First-principles data

Zr₅NbFe₄ (P4/mmm) was studied in r²SCAN, where its largest spin magnetic moment in an atom-centered sphere equals 1.63 Bohr magnetons.

Mg₄Cu₃ (P6/mmm) was studied in r²SCAN, where its L* (CIELAB colour) equals 94, its CIELAB red-green coordinate a* equals -1, its b* equals 6 and its metric chroma C*ab equals 6.

Ca2YAl9 (R-3m) was studied in r²SCAN, where its unscreened Drude plasma frequency ħω_p equals 4.02 eV, its smallest eigenvalue of the unscreened plasma frequency tensor equals 3.74 eV, its lowest bulk plasmon energy equals 13.93 eV, its plasmonic figure of merit −ε′/ε″ at 633 nm equals 0.41, its αs (opaque sample) equals 30 % and its visible light transmittance of a 10 nm film equals 16 %.

Within r²SCAN, CoSbS (Pbca) (at 300 K) is found to have a lattice thermal conductivity (kL) of 15 W m⁻¹ K⁻¹, a κ_lat without phonon-isotope scattering of 15 W m⁻¹ K⁻¹, a phonon thermal conductivity for a grain size of 100 nm of 7.4 W m⁻¹ K⁻¹, a phonon thermal diffusivity of 6.9 mm²/s, a ρc_v of 2.21 MJ/(m³ K) and a heat-capacity-weighted mean anharmonic linewidth relative to frequency (%) of 0.37. When CoSbS (Pbca) is measured, the thermal conductivity is 7.86 W/(m K) (polycrystal, 98% dense, 300 K, laser flash with DSC heat capacity).

Mn₂Co₂Ni₂InGa (P-4m2) was studied in r2SCAN + SOC, where its Co orbital moment for magnetization along the c axis equals 0.040 Bohr magnetons, its Ni orbital moment for magnetization along the c axis equals 0.022 Bohr magnetons, its local orbital moment on Co for spin quantisation along the a axis equals 0.041 Bohr magnetons and its local orbital moment on Ni for spin quantisation along the a axis equals 0.022 Bohr magnetons.

Within r2SCAN+rVV10, ordered Sr₁.₅Ca₀.₅Ni (C2/m) is found to have an average Bader volume of Sr of 34.6 Å³, an average Bader volume of Ca of 32.3 Å³ and an average Bader volume of Ni of 34.8 Å³.

CuSi2BP4 (I-42m) was studied in DD-r2SCANH with spin-orbit coupling, where its excess of the smallest direct bandgap over the fundamental bandgap at the DD-r2SCANH level equals 0.04 eV.

half-Heusler MnNiSb (F-43m) was studied in BLYP, where its enthalpy of formation equals -0.13 eV per atom.

TiTa₂Rh₉ (P4/mmm) was studied in r²SCAN, where its total DOS at the Fermi energy calculated with SOC equals 0.52 per eV per atom and its cohesive energy including spin-orbit coupling equals 6.24 eV per atom.

Within r²SCAN, YHfCu (Cmcm) is found to have a modulus of rigidity of 43.7 GPa, a Young's modulus of 112 GPa, a Poisson's ratio of 0.28, a density of 8.57 g/cc, a modulus of hydrostatic compression of 83.5 GPa and a universal anisotropy index A^U of 0.12.

Al at the Ge position in kesterite copper zinc germanium sulfide (under the most favorable growth conditions for the defect) was studied in r2SCAN with HSE06 band edges, where its formation energy in the 0 charge state with the Fermi level at the valence band maximum equals 0.96 eV and its formation energy in the -1 charge state with the Fermi level at the valence band maximum equals 1.03 eV.

Within r²SCAN, La5Ni2As (I4/mcm) is found to have a nearest-neighbour Ni–Ni distance of 2.84 Å, a NN La–Ni separation of 2.95 Å and a NN La–As separation of 3.25 Å.